Formula  Space group  System  Theory  Remark  Result  experiment
matlockite-type BaFCl  P4/nmm  O substituting for F, 25% O  HSE06@PBE  -  calculated maximum gap around the Fermi energy 3.700 eV; calculated electronic gap between occupied and empty levels 2.725 eV; total magnetic moment per cell 1 μB; largest on-site spin moment 0.468 μB  -
monoclinic Mg2Cd2ZnTe5  Cm, No. 8  -  HSE03  -  calculated maximum gap around the Fermi energy 1.998 eV; calculated electronic gap between occupied and empty levels 1.998 eV  -
rhombohedral ZnSiN2  R3m, No. 160  under -1.2% of biaxial strain in the (0001) plane (on the ordered crystal's own axes)  BLYP  -  calculated maximum gap around the Fermi energy 0.988 eV; calculated electronic gap between occupied and empty levels 0.988 eV  -
orthorhombic MgZn3F8  Immm, No. 71  neutral fluorine vacancy (V_F) (site 1 of 3), 36-atom cell  HSEsol  -  calculated maximum gap around the Fermi energy 4.213 eV; calculated electronic gap between occupied and empty levels 1.028 eV; total magnetic moment per cell 1 μB; largest on-site spin moment 0.047 μB  -
trigonal MgCdZnTe3  P3m1, No. 156  -  r²SCAN  -  calculated maximum gap around the Fermi energy 1.548 eV; calculated electronic gap between occupied and empty levels 1.548 eV  -
InGaN2  R3m  -  HSEsol  -  calculated maximum gap around the Fermi energy 1.055 eV; calculated electronic gap between occupied and empty levels 1.055 eV  In0.5Ga0.5N (alloy, wurtzite, P63mc): band gap = 1.75 eV (film, 295 K, optical absorption)
GaAl2P2As  P1  -  HSE06@PBE  -  calculated maximum gap around the Fermi energy 2.330 eV; calculated electronic gap between occupied and empty levels 2.330 eV  -
monoclinic SnSi2O6  C2, No. 5  -  r2SCANh  -  calculated maximum gap around the Fermi energy 4.924 eV; calculated electronic gap between occupied and empty levels 4.924 eV  -
monoclinic GaAl3O6  Cm, No. 8  -  PBE0@PBE  -  calculated maximum gap around the Fermi energy 6.466 eV; calculated electronic gap between occupied and empty levels 6.466 eV  GaAl3O6 (alloy, R-3c): band gap = 7.88 eV (film, XPS energy-loss onset)
trigonal Zn2SeTe  P3m1, No. 156  neutral selenium-on-zinc antisite defect (Se_Zn) (next to 1 Se and 3 Te), 36-atom cell  PBE+D3(BJ)  -  calculated maximum gap around the Fermi energy 0.273 eV; calculated electronic gap between occupied and empty levels 0.273 eV  undoped ZnSe0.5Te0.5 (alloy, F-43m): band gap = 2.12 eV
monoclinic Sc2GeSiO7  Cm, No. 8  nitrogen substituting for oxygen (N_O) (site 3 of 5), 7.14% N  LDA  -  calculated maximum gap around the Fermi energy 2.726 eV; calculated electronic gap between occupied and empty levels 0.152 eV  -
rhombohedral Ga3AlPAs3  R3m, No. 160  neutral phosphorus-on-arsenic antisite defect (P_As) (next to 1 Al and 3 Ga), 32-atom cell  GGA-PBEsol  -  calculated maximum gap around the Fermi energy 0.931 eV; calculated electronic gap between occupied and empty levels 0.931 eV  -
orthorhombic WMo3Se2Te6  Pmm2, No. 25  -  rev-vdW-DF2  -  calculated maximum gap around the Fermi energy 0.653 eV; calculated electronic gap between occupied and empty levels 0.653 eV  -
triclinic Li5TiP3  P-1, No. 2  -  HSE06  -  calculated maximum gap around the Fermi energy 1.329 eV; calculated electronic gap between occupied and empty levels 1.329 eV  -
NiPS3  C2/m  neutral Ni-on-S antisite (site 2 of 2), 30-atom cell  B3LYP  -  calculated maximum gap around the Fermi energy 2.348 eV; calculated electronic gap between occupied and empty levels 2.348 eV; total magnetic moment per cell 0.000 μB; largest on-site spin moment 1.428 μB  undoped NiPS3 (monoclinic, C2/m): band gap = 1.6 eV (approximate)
zinc-blende SiGe  -  gallium substituting for silicon (Ga_Si), 1 in 16  LDA  -  calculated maximum gap around the Fermi energy 0.523 eV; calculated electronic gap between occupied and empty levels 0.000 eV  Si0.5Ge0.5 (alloy, amorphous): optical gap = 1.43 eV (film, hydrogenated a-Si,Ge:H, about 50 at.% Ge, magnetron sputtered, Tauc plot)
hexagonal Ge3Si3N8  P-6, No. 174  boron substituting for silicon (B_Si), 1 in 6  PBE+D3(BJ)  doubtful: the moment doesn't fit the electron count, so bands are partly filled on this k-mesh  calculated maximum gap around the Fermi energy 2.845 eV; calculated electronic gap between occupied and empty levels 0.000 eV  -
GaAlSb2  R3m  -  SCAN  -  calculated maximum gap around the Fermi energy 0.384 eV; calculated electronic gap between occupied and empty levels 0.384 eV  -
ZnSe  Imm2  Cl substituting for Se, under -0.75% of biaxial strain in the (110) plane, 1 in 16  PBEsol+D3(BJ)  -  calculated maximum gap around the Fermi energy 1.129 eV; calculated electronic gap between occupied and empty levels 0.000 eV  undoped ZnSe (F-43m): band gap = 2.71 eV (direct)
RbVF3  Pm-3m  Sn substituting for V, 1 in 8  GGA-PBEsol  -  calculated maximum gap around the Fermi energy 1.050 eV; calculated electronic gap between occupied and empty levels 1.050 eV  -
trigonal MgZn2S2Se  P3m1, No. 156  neutral sulfur vacancy (V_S) (next to 4 Zn), 24-atom cell  GGA-PBE  -  calculated maximum gap around the Fermi energy 1.583 eV; calculated electronic gap between occupied and empty levels 1.583 eV  -
WMoS2Se2  P3m1  -  GFN1-xTB (tight binding)  -  calculated maximum gap around the Fermi energy 0.995 eV; calculated electronic gap between occupied and empty levels 0.995 eV  WMoS2Se2 (alloy, P63/mmc): optical gap = 1.74 eV (nanostructure, UV-Vis absorbance)
SnSi6Ge7  R3  -  r²SCAN  doubtful: the k-points may have missed a band edge, or a crossing of bands  calculated maximum gap around the Fermi energy 0.824 eV; calculated electronic gap between occupied and empty levels 0.824 eV  -
cubic KNa3I4  Pm-3m, No. 221  tellurium substituting for iodine (Te_I) (next to 6 Na), 1 in 16  HSE06+D3(BJ)  doubtful: differences from other cells or methods may come from unequal k-meshes, smearings or other settings  calculated maximum gap around the Fermi energy 2.674 eV; calculated electronic gap between occupied and empty levels 1.122 eV  -
rhombohedral LaYAl2O6  R32, No. 155  -  GGA-PBEsol  -  calculated maximum gap around the Fermi energy 4.489 eV; calculated electronic gap between occupied and empty levels 4.489 eV  -
ilmenite-type LiNbO3  R-3  -  HSE06@PBE  -  calculated maximum gap around the Fermi energy 5.867 eV; calculated electronic gap between occupied and empty levels 5.867 eV  LiNbO3 (trigonal, R3c): band gap = 4.0 eV
trigonal Y2H6P3F3  P321, No. 150  neutral hydrogen vacancy (V_H), 42-atom cell  GGA-PBE  -  calculated maximum gap around the Fermi energy 1.849 eV; calculated electronic gap between occupied and empty levels 0.776 eV  -
trigonal H2Cd2O2BrCl  P3m1, No. 156  selenium substituting for bromine (Se_Br), 1 in 4  GGA-PBE  -  calculated maximum gap around the Fermi energy 1.133 eV; calculated electronic gap between occupied and empty levels 0.000 eV  -
monoclinic SnSi2Ge3  Cm, No. 8  -  r²SCAN  -  calculated maximum gap around the Fermi energy 0.230 eV; calculated electronic gap between occupied and empty levels 0.230 eV  -
tetragonal KLiSe  P4/nmm, No. 129  cadmium substituting for lithium (Cd_Li), 1 in 16  B3LYP+D4  -  calculated maximum gap around the Fermi energy 2.658 eV; calculated electronic gap between occupied and empty levels 0.472 eV  -
ilmenite-type LiTaO3  R-3, No. 148  -  GGA-PBEsol  -  calculated maximum gap around the Fermi energy 4.401 eV; calculated electronic gap between occupied and empty levels 4.401 eV  LiTaO3 (R3c): band gap = 4.7 eV
tetragonal Si  I41/amd, No. 141  neutral oxygen interstitial (O_i), under +1% of biaxial strain in the (001) plane, 32-atom cell  GFN1-xTB (tight binding)  doubtful  calculated maximum gap around the Fermi energy 0.452 eV; calculated electronic gap between occupied and empty levels 0.452 eV  undoped Si (crystalline, Fd-3m): band gap = 1.1 eV